Within HSE06, CsAmS$_4$ (P4/nbm, #125) is found to have a theoretical least direct gap of 1.47 eV.
Within r²SCAN, Hf3S4 (R3m) is found to have a density of 8.03 g/cm³, an energy above competing phases of 119 meV/atom, a cohesive energy of 6.07 eV/atom and a states at Fermi level of 0.52 per eV per atom.
In the lab, FeCO3 (R-3c) shows a shear modulus of 51 GPa (siderite), a Poisson's ratio of 0.32 (siderite, isotropic polycrystal average), a C11 of 229 GPa (by Brillouin spectroscopy), a C12 of 112 GPa (by Brillouin spectroscopy) and a C13 of 75 GPa (by Brillouin spectroscopy). In the lab, FeCO3 (siderite, R-3c) shows a Young's modulus of 125 GPa (film, 298 K, average, polycrystalline corrosion scale grown on carbon steel, Vickers micro-indentation). Within r2SCAN+D4, siderite (FeCO$_3$) is found to have an isotropic shear modulus of 47.7 GPa, an isotropic Young's modulus of 127 GPa, an isotropic Poisson's ratio of 0.334, an elastic constant C11 of 233 GPa, an elastic constant C12 of 123 GPa and an elastic constant C13 of 85.2 GPa.
Sr3Ca3Zn4 (Amm2) was studied in r²SCAN, where its interband ε2 (0.5 eV) equals 86, its interband ε2 (0.75 eV) equals 48, its interband ε2 (1 eV) equals 33, its interband ε2 (1.25 eV) equals 23, its interband ε2 (1.5 eV) equals 12 and its interband ε2 (2 eV) equals 6.4.
Within r²SCAN, V2MnB2 (Immm) is found to have a volume of 9.6 Å³/atom.
V2SiO4 (Fd-3m) (at 300 K) was studied in r2SCAN+U, where its median free path (heat carriers) equals 89 nm, its median speed (heat carriers) equals 4.4 km/s and its median lifetime (heat carriers) equals 20 ps.
Within rMS-RPBEl, GaB2As3 (P3m1) is found to have a theoretical band gap of 0.36 eV.
Sc$_2$ZrSn (P4/mmm, #123) was studied in r²SCAN, where its volume equals 22.8 Å³/atom.